NbPrNaKO₅ [P4/nmm, No. 129] was studied in r2SCAN, where its Raman shift of the strongest line equals 121 cm^-1 and its average electronic dielectric constant equals 3.37.
As measured, AlCuO2 (R-3m) has an electronic permittivity of 3.6 (single crystal, along c, refractive index from interference fringes). Within r2SCAN, 3R-AlCuO₂ is found to have a Raman shift of the strongest line of 773 cm^-1, a percentage share of the strongest Raman line in the spectrum's area of 82, a scattering efficiency of the strongest Raman-active phonon of 130 ×10⁻⁹ per cm per sr, a combined scattering efficiency of all Raman-active modes of 160 ×10⁻⁹ per cm per sr and an average electronic dielectric constant of 5.25.
Within r2SCAN, LaNb3O9 [C2] is found to have a Raman shift of the strongest line of 179 cm^-1, a percentage share of the strongest Raman line in the spectrum's area of 16, a scattering efficiency of the strongest Raman-active phonon of 1300 ×10⁻⁹ per cm per sr, a combined scattering efficiency of all Raman-active modes of 8100 ×10⁻⁹ per cm per sr and an average electronic dielectric constant of 5.26.
Within r2SCAN+rVV10 and r2SCAN, WSeS [P-3m1] is found to have a Raman shift of the strongest line of 286 cm^-1, a percentage share of the strongest Raman line in the spectrum's area of 48, a scattering efficiency of the strongest Raman-active phonon of 1900 ×10⁻⁹ per cm per sr, a combined scattering efficiency of all Raman-active modes of 3900 ×10⁻⁹ per cm per sr and an average electronic dielectric constant of 11.23.
Experiment gives ZnSe (F-43m) an electronic permittivity of 5.9. Within r2SCAN, zinc-blende ZnSe [F-43m] is found to have a Raman shift of the strongest line of 204 cm^-1, a percentage share of the strongest Raman line in the spectrum's area of 100 and an average electronic dielectric constant of 6.41.
Zn₃MgO₄ [Cm, No. 8] was studied in r2SCAN, where its Raman shift of the strongest line equals 542 cm^-1, its percentage share of the strongest Raman line in the spectrum's area equals 13, its scattering efficiency of the strongest Raman-active phonon equals 7.8 ×10⁻⁹ per cm per sr, its combined scattering efficiency of all Raman-active modes equals 59 ×10⁻⁹ per cm per sr and its average electronic dielectric constant equals 3.81.
Experimentally, ZnS (F-43m) has an electronic permittivity of 5.2 (sphalerite). Within r2SCAN, zinc-blende ZnS is found to have a Raman shift of the strongest line of 273 cm^-1, a percentage share of the strongest Raman line in the spectrum's area of 100, a scattering efficiency of the strongest Raman-active phonon of 30 ×10⁻⁹ per cm per sr, a combined scattering efficiency of all Raman-active modes of 30 ×10⁻⁹ per cm per sr and an average electronic dielectric constant of 5.43.